DFT results

Crystal  Space group  Case  Method  Remark  Result  expt.
NaBiWO4(SeO4)  I-4, #82  -  r2SCAN shifted to the HSE06 gap  -  refractive index at 589 nm (across c) 2.09; refractive index at 589 nm (along c) 2.08  -
TiRhPdCu  Pmmm, #47  -  DFT-r2SCAN  -  shear modulus 91.1 GPa; Young's modulus 238 GPa; Poisson ratio 0.31; density 9.72 g/cm³; hydrostatic bulk modulus 204 GPa; universal anisotropy index 0.62  -
BaRuPF  P4/nmm, #129  +2% uniaxial strain along [100]  DFT-r2SCAN  -  theoretical band gap 0.00 eV  -
CaRh2TlSn  I4mm, #107  at 5 GPa  DFT-r2SCAN  -  lowest optical phonon at the zone centre (negative if imaginary) 62.78 cm⁻¹  -
ScZr6In  P4/mmm  -  DFT-r2SCAN  -  colour CIELAB (L*) 81; colour CIELAB (a*) 3; colour CIELAB (b*) 6; colour CIELAB (C*) 6  -
K3Sr2PtO6  C2/m, #12  -  DFT-r2SCAN  -  field gradient Vzz (Sr) 9.74 ×10²¹ V/m²; field gradient's asymmetry (Sr) 0.10; quadrupole coupling size (Sr) 71.8 MHz; highest NQR line (Sr) 12.0 MHz  -
alpha-TiPd  -  -  EAM (force field)  -  volume 16.6 Å³/atom  TiPd (Pm-3m): volume = 16.08 Å³/atom (diffraction)
Rb3TbSc2Se6  C2/m, #12  -  r2SCAN+rVV10  4f levels left out  energy above hull 7 meV/atom; density 4.81 g/cm³  -
ZnBeTe2  Pmc21  at 300 K  r2SCAN+rVV10  -  lattice thermal conductivity (a) 19 W/(m K); lattice thermal conductivity (b) 16 W/(m K); lattice thermal conductivity (c) 15 W/(m K)  -
C14H20Cl2N2Na2O7S2  C2, #5  -  r2SCAN+rVV10  -  mean Bader basin volume (Cl) 27.7 Å³  -
LaSn  Cmcm, #63  -  DFT-r2SCAN  -  permittivity at 633 nm (ε1) 6.3; permittivity at 633 nm (ε2) 16  -
BaIrSi3  I4mm, #107  (102) facet  DFT-r2SCAN  -  surface energy 1.04 J/m2  -
3R-tantalum diselenide  -  -  rev-vdW-DF2  -  density of states within about 0.2 eV of the Fermi level 0.814 states/eV per atom; mean Fermi velocity 2.596 10⁵ m/s  -
stannite copper cadmium germanium selenide  -  -  DFT (LDA)  -  theoretical band gap 0.00 eV  band gap = 1.2 eV (α, stannite type)
Na4Sn3S8  C2/c, #15  -  DFT-HSE06  -  theoretical band gap 2.69 eV  -
LaYPt2Si2  P-3m1, #164  -  DFT-r2SCAN  -  resistivity times mean free path along worst axis 21.7 ×10⁻¹⁶ Ω m²  -
LiSrCuCl5F  P1, #1  -  SevenNet-0 (machine-learned potential)  -  volume 22.3 Å³/atom  -
Ca4Bi6O13  Amm2, #38  -  DFT-r2SCAN  -  rms displacement at 298 K (Ca, a) 0.098 Å; rms displacement at 298 K (Ca, b) 0.089 Å; rms displacement at 298 K (Ca, c) 0.082 Å; rms displacement at 298 K (Bi, a) 0.084 Å; rms displacement at 298 K (Bi, b) 0.089 Å; rms displacement at 298 K (Bi, c) 0.087 Å  -
Zr6As2S  C2/m, #12  -  DFT-r2SCAN  -  bulk modulus 128 GPa  -
1:2 ordered perovskite barium nickel niobate  -  -  r2SCAN+U  -  thermal expansion at 300 K (a) 10.2 ppm/K; thermal expansion at 300 K (b) 10.2 ppm/K; thermal expansion at 300 K (c) 9.7 ppm/K  -
ZrS2 (zirconium disulfide)  P21/m, #11  -  DFT-PBEsol  -  lowest optical phonon at the zone centre (negative if imaginary) 102.4 cm⁻¹; mean lattice thermal conductivity at 300 K 10.22 W/(m K); mean lattice thermal conductivity at 300 K with a single isotope of each element 10.52 W/(m K)  ZrS2 (P-3m1): thermal conductivity = 2.22 W/(m K)
CaMn2Si2N  I4/mmm  -  DFT-PBEsol  not the ground state  magnetic moment 0.32 μB/atom  -
W3MoTe2Se6  P-6m2  -  r2SCAN+rVV10  -  bulk modulus 49 GPa  -
yttrium aluminium monoclinic (YAM)  -  at 600 K  DFT-r2SCAN  -  lattice thermal conductivity within one 100 nm grain (a) 2.0 W/(m K); lattice thermal conductivity within one 100 nm grain (b) 1.7 W/(m K); lattice thermal conductivity within one 100 nm grain (c) 1.6 W/(m K)  -